- La7Rh3 (P63mc, 20 atoms per cell, polycrystal, 295 K, powder X-ray diffraction): volume of the conventional unit cell (experimental) 586.5 Å³
- Ti (bcc, Im-3m, 2 atoms per cell, high-temperature allotrope): volume of the conventional unit cell (experimental) 36.26 Å³
- USi2Ru2 (I4/mmm, 10 atoms per cell, diffraction): volume of the conventional unit cell (experimental) 163.2 Å³
- TiBr4 (cubic, Pa-3, 40 atoms per cell, X-ray diffraction): volume of the conventional unit cell (experimental) 1427 Å³